Simulation summary

According to r2SCAN+rVV10 shifted to the HSE06 gap, orthorhombic BaI₂ has a refractive index n along [100] at λ = 589 nm of 2.10, a refractive index along the b axis at 589 nm of 2.11 and a real part of the refractive index for E ∥ c at 589 nm of 2.12.
According to r2SCAN+U shifted to the HSE06 gap, Cs2V2O5 (space group C2/m) has a refractive index along the b axis at 589 nm of 1.97, a RI (589 nm, ⊥ bc plane) of 1.98 and a real part of the refractive index for E ∥ c at 589 nm of 2.02.
At the r2SCAN+U+rVV10 shifted to the HSE06 gap level, LiTl₂MoCl₆ (space group R3̄m) shows a refractive index at 589 nm (E ⊥ c) of 2.14 and a real part of the refractive index for E ∥ c at 589 nm of 2.12.
At the r2SCAN shifted to the HSE06 gap level, eitelite Na₂Mg(CO₃)₂ shows a refractive index at 589 nm (E ⊥ c) of 1.63 and a real part of the refractive index for E ∥ c at 589 nm of 1.46. Measurements on Na2Mg(CO3)2 (R-3) find a refractive index of 1.594 (at 589 nm, in the basal plane) and a refractive index of 1.45 (at 589 nm, along c).
At the r2SCAN shifted to the HSE06 gap level, BaSrZnN₂ (space group I4mm) shows a refractive index at 589 nm (E ⊥ c) of 2.42 and a real part of the refractive index for E ∥ c at 589 nm of 3.15.
According to r2SCAN+rVV10 shifted to the HSE06 gap, C₁₀H₁₂INO₆S (space group P1) has a refractive index for 589 nm light polarised at an angle of 6° to the a-axis of 1.74, a principal refractive index at 589 nm (30° from b) of 1.83 and a refractive index (589 nm, 43° from c) of 1.90.
At the r2SCAN shifted to the HSE06 gap level, LiSrGaN₂ (space group C2/m) shows a refractive index (589 nm, 36° from c) of 2.37, a refractive index along the b axis at 589 nm of 2.38 and a refractive index for 589 nm light polarised at an angle of 38° to the a-axis of 2.39.
According to r2SCAN shifted to the HSE06 gap, NiC₄N₆ (space group P4₂/mnm) has a refractive index at 589 nm (E ⊥ c) of 1.55 and a real part of the refractive index for E ∥ c at 589 nm of 2.03.